DFT results

Within WC, ordered Sc0.25Ga0.25Al0.5N [Cmmm] (at a pressure of 4 GPa) is found to have a theoretical smallest direct gap of 2.205 eV.
Zr2BiP [R3m] was studied in r²SCAN, where its reflectance at a wavelength of 450 nm equals 49 %, its reflectance at a wavelength of 550 nm equals 52 %, its reflectance at a wavelength of 633 nm equals 52 % and its reflectance at a wavelength of 650 nm equals 51 %.
Within PET-MAD-S 1.6 (machine-learned potential), InGaBSb3 [Imm2] is found to have a Hill-averaged shear modulus GH of 30.92 GPa, a VRH-averaged elastic modulus E of 78.74 GPa, a polycrystalline Poisson's ratio ν (Hill average) of 0.273, a Vickers hardness predicted by an empirical model of 4.669 GPa, a longitudinal wave velocity of the polycrystalline aggregate of 4.128 km s⁻¹ and a transverse sound velocity vt of the polycrystalline aggregate of 2.305 km s⁻¹.
Within r2SCAN + spin-orbit coupling, holes in K4I2O9 [P63/mmc] (remark: The holes are so heavy that they may hop rather than move in bands, which the calculation assumes) is found to have a max. power factor/τ (T = 300 K) of 4.4 ×10¹⁰ W/(m K² s), a max. power factor/τ (T = 600 K) of 4.2 ×10¹⁰ W/(m K² s) and a max. power factor/τ (T = 900 K) of 3.7 ×10¹⁰ W/(m K² s).
Within r²SCAN, LaPdAu2 [Cmcm] is found to have an electric field gradient Vzz at La of 5.23 ×10²¹ V/m², a La quadrupolar coupling magnitude of 26.1 MHz, a max. NQR freq. (La) of 5.56 MHz, an electric field gradient Vzz at Pd of 11.2 ×10²¹ V/m² and a quadrupole asymmetry parameter for palladium of 0.42.
AuRu2O3F6 [Cm] was studied in r²SCAN (remark: has imaginary modes; without LO-TO splitting), where its ω_max(Γ) equals 824 cm^-1.
A 2D sheet of GaTeSiAs (parallel bilayer, Te-on-Te stacking) was studied in HSE06+D3, where its a-axis length equals 3.850 angstrom, its mean distance to the closest neighbouring atom equals 2.453 angstrom, its separation of the outermost nuclei along the surface normal equals 13.10 angstrom and its vertical separation of the two layer centers equals 8.346 angstrom.
Within r²SCAN, NdRu3B2 [P6/mmm] is found to have a density of states at the Fermi level of 0.60 per eV per atom.
Sc6Ag5Zn [Cmmm] was studied in r²SCAN, where its interband contribution to ε2 at 3 eV equals 8.2 and its interband contribution to ε2 at 5 eV equals 6.7.
RaSrSiS4 [P2_1/m] was studied in r2SCAN+rVV10, where its energy above the convex hull equals 0.0 meV/atom, its cohesion energy equals 4.83 eV per atom, its ρ equals 4.27 g cm⁻³ and its ΔHf (incl. SOC) equals -1.866 eV per atom.
Within LDA+SOC, Ba2PdGe [Amm2] (remark: doubtful: it includes the strain energy of another functional's geometry) is found to have a heat of formation of -0.6 eV per atom.
TlScTe2 [R-3m] was studied in r2SCAN+rVV10 (remark: without LO-TO splitting), where its ω_max(Γ) equals 237 cm^-1.
Within r²SCAN, GdAg2InO4 [P-3m1] is found to have a largest on-site spin moment (sphere-integrated) of 6.83 Bohr magnetons.
Within r2SCAN+rVV10, the MgNi2Si2 (1 0 0) surface [I4/mmm] (7.6-Å-thick slab) is found to have a theoretical band gap of 0.0 eV.
PdPt4Zn2 [R-3m] was studied in r²SCAN, where its average volume per atom equals 15 Å³ per atom.
Measurements on unstrained NbO (Pm-3m) find a resistivity of 21 μΩ cm (295 K). Within r²SCAN, NbO [Pm-3m] (+0.5% uniaxial strain along [111]) is found to have a 300 K lattice-scattering resistivity in the basal plane of 18.57 μΩ cm, a phonon contribution to the c-axis resistivity at room temperature of 18.81 μΩ cm, a dimensionless electron–phonon coupling λel-ph of 0.523 and an electronic mean free path at room temperature of 8.111 nm.